Crystal; Space group; Case; Theory; Cell volume per atom [Å³/atom]; measured
Ta4NbMo2; Cmmm; -; HSE06; 18; -
Ti2PtAuIn2; P-6m2; -; LDA; 17; -
TiPdPtAu; I-4m2; -; HSE06; 15; -
TiCr2Co9; P4/mmm; -; PBEsol; 10; -
Re2MoS5Se; Cm; -; SCAN+rVV10; 18; -
Sr3NbFe2Se9; P-3m1; -; PBEsol; 23; -
Ag2TiIn; Fm-3m; -; r2SCAN; 18; -
In2Ga2N3As; Pm; -; r2SCAN+SOC; 16; -
LiTaN2; I-42d; -; vdW-DF-cx; 13; -
InAlSb2; P3m1; -; PET-OMat-S (machine-learned potential); 33; -
La4Ru4AlGa; C2; -; HSE06; 22; -
AgCdAsS4; I-4; -; LDA; 23; -
LaPd4Sb; Cmmm; -; r2SCAN; 19; -
Sr3CaCu2Sb2; P-4m2; -; HSE06; 29; -
As2SSe2; R-3m; external pressure of 4 GPa; CHGNet 0.3.0+D3(BJ) (machine-learned potential); 20; -
Al2CS; I-42d; -; optB86b-vdW; 15; -
La3Mg4Cu4; Immm; -; r2SCAN; 23; -
La3IrS2; Immm; -; r2SCAN+rVV10; 26; -
half-Heusler TiPtGe; -; -; r2SCAN; 18; -
EuSO4; Pnma; -; r2SCAN; 13; -
LiGaC4N4; P-43m; -; PBEsol; 21; -
Fe13Si3; Pm-3m; -; r2SCAN; 11; -
Ni2PdCu6Sn3; Imm2; external pressure of 20 GPa; PBEsol; 12; -
β-Ag2Te; -; -; HSE06; 23; volume = 22.61 Å³/atom (diffraction)